Crystal & Symmetry & System & Functional & Calculated E$_g$ [eV] & experiment \\
\hline
GaAl3N3As & P3m1 & -0.8% biaxial strain in the (0001) plane & DFT (PBEsol) & 0.00 & - \\
orthorhombic Ag$_{2}$BeGeSe$_{4}$ & No. 39 & - & HSE06 hybrid DFT & 0.00 & - \\
Sr$_{16}$ZrSn$_{15}$O$_{48}$ & I4/m & - & HSE06 hybrid DFT & 3.79 & - \\
BaGa & R$\bar{3}$m & -3% [11$\bar{2}$0] uniaxial strain & DFT (PBEsol) & 0.00 & - \\
Li$_4$MnPu$_3$Se$_8$ & R$\bar{3}$m & - & HSE06 hybrid DFT & 0.00 & - \\
Rb$_4$Hg$_2$O(110) surface & C2/m & film thickness 12.3 Å & HSE06 hybrid DFT & 0.00 & - \\
WNiB & Cmcm & constrained to the TaNiB lattice & HSE06 hybrid DFT & 0.00 & - \\
Na$_3$Cd$_2$OsO$_6$ & C2/m & - & HSE06 hybrid DFT & 2.51 & - \\
In2Pa2S5 & Cmce & - & HSE06 hybrid DFT & 0.85 & - \\
V$_2$Br$_3$Cl & C2/m & - & r²SCAN+U+rVV10 & 3.01 & - \\
La$_2$Co$_3$IrP$_4$ & P$\bar{4}$m2 & - & r2SCAN meta-GGA & 0.00 & - \\
RbCdInBr6 & P312 & - & HSE06 hybrid DFT & 3.89 & - \\
HgCdAsBr & Pmma & - & HSE06 hybrid DFT & 2.01 & - \\
TlInCl$_4$Br$_2$ & P1 & - & B1WC & 3.23 & - \\
La$_4$AgIn(110) surface & P4/mmm & film thickness 11.1 Å & r2SCAN meta-GGA & 0.00 & - \\
GeSiO$_4$ & Cmmm & - & WC & 3.19 & - \\
wurtzite-stannite Ag$_2$HgSnSe$_4$ & - & - & revTPSS & 0.00 & - \\
K$_3$Na$_3$Cd$_3$Sn$_2$PbS$_{12}$ & C2 & - & HSE06 hybrid DFT & 2.59 & - \\
Ba$_3$In$_2$P$_4$ & Pnnm & - & HSE06 hybrid DFT & 1.16 & - \\
defect chalcopyrite cadmium thiogallate & I$\bar{4}$ & - & HSE06 hybrid DFT & 3.27 & band gap 3.44 eV (298 K, direct; nature of gap disputed, absorption) \\
GaInNAs & Pmn21 & - & DFT-LDA & 0.00 & - \\
Mn$_3$Rh & Pm$\bar{3}$m & - & PBEsol+DMFT & 0.00 & - \\
Na$_2$Au$_2$Ba$_2$TeSe$_3$ & P1 & - & DSH & 3.33 & - \\
CdI2-type cobalt bromide & - & - & r²SCANh & 3.01 & CoBr2 (P-3m1): band gap 3.0 eV (film, 1 layer, scanning tunnelling spectroscopy) \\